DFT results

formula	symmetry	system	functional	remark	result	lab value
W$_{5}$NiIr$_{4}$	P4/mmm	-	r2SCAN	-	interband ε$_{2}$ at 0.5 eV 51; interband ε$_{2}$ at 0.75 eV 42; interband ε$_{2}$ at 1 eV 33; interband ε$_{2}$ at 1.25 eV 32; interband ε$_{2}$ at 1.5 eV 29; interband ε$_{2}$ at 2 eV 29	-
ZnTe	F-43m	interstitial Fe	HSE06	-	(2+/+) CTL above the VBM 0.33 eV; (2+/+) CTL below the CBM 1.99 eV	-
Cu3Ga	P63/mmc	-	r2SCAN	-	theoretical energy band gap 0.00 eV	-
Ca$_{2}$Ag$_{6}$Sn	C2/m	-	r2SCAN	-	first-neighbor distance r(Ag–Ag) 2.76 Å; first-neighbor distance r(Ag–Sn) 2.76 Å; first-neighbor distance r(Ca–Ag) 3.17 Å	-
Sr2MnO4	I4/mmm	-	r²SCAN + SOC	-	anisotropy constant K 0.056 MJ/m³; magneto-crystalline anisotropy energy E$_{MCA}$ 0.031 meV per magnetic atom	-
RbSrTaO$_{4}$	P2$_{1}$/m	-	r2SCAN	-	E$_{form}$ -2.86 eV atom⁻¹	-
AgCdPS4	I-4	-	evGW0@r²SCAN	-	theoretical energy band gap 3.36 eV	-
ferroelectric LiTaO3	R3c	Cl on O's site	HSE06	further charges may be stable	(+/0) CTL above the VBM 5.10 eV; (+/0) CTL below the CBM 0.30 eV	-
C$_{4}$H$_{12}$Cl$_{2}$FeO$_{4}$	P2$_{1}$/c	-	HSE06	-	theoretical minimum vertical gap between the valence and conduction bands 4.11 eV	-
ordered Mg$_{0.25}$Cd$_{0.75}$S	P$\bar{4}$3m	(110) face	r²SCAN+rVV10	-	γ$_{surf}$ 0.63 J m⁻²	-
BiNbNiSe3	P21/m	-	r2SCAN	-	ρλ figure of merit along the worst transport axis 54.0 ×10⁻¹⁶ Ω m²	-
ordered Sc$_{0.8}$Ga$_{0.2}$N	I4/m	-	LDA	-	theoretical energy band gap 0.47 eV	-
SiGe (Ge content 68.75%)/Ge, (001) orientation, at the in-plane lattice constant of Si$_{0.25}$Ge$_{0.75}$	-	-	HSE06 + SOC	-	band offset CBM(Ge) − CBM(Si$_{0.3125}$Ge$_{0.6875}$) 0.102 eV; band offset VBM(Si$_{0.3125}$Ge$_{0.6875}$) − VBM(Ge) -0.300 eV; theoretical bandgap of Si$_{0.3125}$Ge$_{0.6875}$ 0.902 eV; theoretical bandgap of Ge 0.704 eV	-
CsPbPSe$_{4}$	P2$_{1}$/m	-	r²SCAN+rVV10	-	average Bader volume of Cs 39.0 Å^3; average Bader volume of Pb 25.1 Å^3; average Bader volume of P 14.3 Å^3; average Bader volume of Se 34.9 Å^3	-
Ir$_{4}$Ga$_{8}$B	I4$_{1}$/acd	-	r2SCAN	-	DOS(E$_{F}$) (with SOC) 0.29 per eV per atom	-
alpha-tricadmium diphosphide	P4$_{2}$/nmc	-	optB86b-vdW	-	E$_{form}$ -0.04 eV atom⁻¹	formation enthalpy = -113 kJ/mol (298 K)
Ca3LaAu2	Pmc21	-	r2SCAN	-	La 5d electron count per atom (filled states) 2.5; band center ε_5d − E$_{F}$ of occupied La states -1.67 eV; La 4f electron count per atom (filled states) 0.1; band center ε_4f − E$_{F}$ of occupied La states -2.06 eV; Au 5d electron count per atom (filled states) 9.7; band center ε_5d − E$_{F}$ of occupied Au states -4.98 eV	-
Ru2VSi	Fm-3m	double counting: fixed, bands: pbesol, kelvin: 300	PBEsol+DMFT at 300 K with a fixed double counting	-	minimum of the magnetic-ion character at the VBM and at the CBM (DMFT, 0 if gapless or if the gap is set by a wide band) 0.00 %	-
La$_{4}$Rh$_{2}$Au$_{5}$	P2/m	-	r2SCAN	-	La 5d electron count per atom (filled states) 2.1; band center ε_5d − E$_{F}$ of occupied La states -2.78 eV; La 4f electron count per atom (filled states) 0.2; band center ε_4f − E$_{F}$ of occupied La states -2.38 eV; Rh 4d electron count per atom (filled states) 8.4; band center ε_4d − E$_{F}$ of occupied Rh states -2.26 eV	-
Gd$_{4}$U$_{2}$O$_{11}$	C2	-	r²SCAN+U	-	volume per atom 14.1 Å^3/atom	-
YVO$_{3}$	C2/c	-	HSE06	-	theoretical minimum vertical gap between the valence and conduction bands 2.84 eV	YVO3 (orthorhombic perovskite, G-type spin and C-type orbital order, Pnma): band gap = 1.5 eV (single crystal, 10 K, reflectivity with Kramers-Kronig analysis)
Nb$_{5}$B$_{6}$	Cmmm	-	r2SCAN	-	⟨ε$_{2}$^inter⟩ (800–2500 nm) 38	-
HfTa$_{3}$Nb$_{3}$C$_{7}$	R3m	at 7.5 GPa	r2SCAN	-	density of states within about 0.4 eV of the Fermi energy 0.293 states/eV per atom	-
Fe$_{2}$Rh$_{3}$	I4/mmm	-	r2SCAN	-	spectral width of the hyperbolic regime 0.00 eV; ⟨ε$_{2}$^inter⟩ (800–2500 nm) 38	-